Simulation summary

hexagonal BN by r2SCAN and r2SCAN+rVV10 -> electronic permittivity 3.91, ionic permittivity 1.32, refractive index 1.98, birefringence 0.516, reflectance below the gap 0.108, electronic polarisability 2.10 Å³ per formula unit; vs lab value: electronic permittivity = 4.95 (hexagonal (hBN), in the basal plane, optical measurements), refractive index = 1.952 (3-coordinated, at 589 nm, mean over crystal directions), size of the birefringence = 0.9 (hexagonal layered (hBN), single crystal, at 250 nm, optically negative, imaging spectroscopic ellipsometry)
LiLa2ReO6 (space group P21/c, #14) by r2SCAN and HSE06 -> electronic permittivity 4.73, ionic permittivity 19.8, refractive index 2.17, birefringence 0.040, reflectance below the gap 0.137, electronic polarisability 16.5 Å³ per formula unit
LiCrP2O7 (space group P21, #4) by HSE06 -> electronic permittivity 2.82, refractive index 1.68, birefringence 0.050, reflectance below the gap 0.064, electronic polarisability 11.3 Å³ per formula unit
BaAg2SnF8 (space group P2/m, #10) by HSE06 -> electronic permittivity 2.37, refractive index 1.54, birefringence 0.024, reflectance below the gap 0.045, electronic polarisability 14.4 Å³ per formula unit
AgBiNiF6 (space group P-31c) by r2SCAN+U and HSE06 (remark: has imaginary modes) -> electronic permittivity 2.65, refractive index 1.63, birefringence 0.099, reflectance below the gap 0.057, electronic polarisability 11.6 Å³ per formula unit, highest polar longitudinal frequency 454 cm-1
BaSr4Te5 (space group I4/mmm, #139) by HSE06 -> electronic permittivity 5.31, refractive index 2.30, birefringence 0.002, reflectance below the gap 0.156, electronic polarisability 54.0 Å³ per formula unit
InSb2S4I (space group C2/m, #12) by r2SCAN -> electronic permittivity 10.02
SrZnF4 (space group Cmc21, #36) by HSE06 -> electronic permittivity 2.20, refractive index 1.48, birefringence 0.025, reflectance below the gap 0.038, electronic polarisability 5.61 Å³ per formula unit; vs lab value: SrZnF4 (I41/a): refractive index = 1.455 (at 589 nm, mean index of uniaxial crystal)
TlFeS2 (space group C2/m) by HSE06 -> electronic permittivity 6.74, refractive index 2.60, birefringence 0.376, reflectance below the gap 0.197, electronic polarisability 15.4 Å³ per formula unit
SrLa2TiN4 (space group Cmcm, #63) by HSE06 -> electronic permittivity 6.52, refractive index 2.55, birefringence 0.103, reflectance below the gap 0.191, electronic polarisability 21.9 Å³ per formula unit
La3SiN4F (space group Pnma, #62) by HSE06 -> electronic permittivity 5.96, refractive index 2.44, birefringence 0.085, reflectance below the gap 0.176, electronic polarisability 19.7 Å³ per formula unit
TlAs2O6 (space group P-31m, #162) by HSE06 -> electronic permittivity 3.91, refractive index 1.98, birefringence 0.033, reflectance below the gap 0.108, electronic polarisability 13.5 Å³ per formula unit
Ca2TeO5 (space group C2/c, #15) by r2SCAN -> electronic permittivity 3.45, ionic permittivity 7.55, refractive index 1.86, birefringence 0.034, reflectance below the gap 0.090, electronic polarisability 11.4 Å³ per formula unit
Ca3MgO4 (space group Pmmm) by r2SCAN (remark: has imaginary modes) -> electronic permittivity 3.47, refractive index 1.86, birefringence 0.004, reflectance below the gap 0.091, electronic polarisability 11.0 Å³ per formula unit, highest polar longitudinal frequency 614 cm-1
PrZn3P3 (space group P63/mmc, #194) by HSE06 -> electronic permittivity 11.6, refractive index 3.41, birefringence 0.083, reflectance below the gap 0.299, electronic polarisability 26.3 Å³ per formula unit
LaLuO3 (space group Pnma) by r2SCAN -> electronic permittivity 4.37, ionic permittivity 28.0, refractive index 2.09, birefringence 0.053, reflectance below the gap 0.124, electronic polarisability 9.24 Å³ per formula unit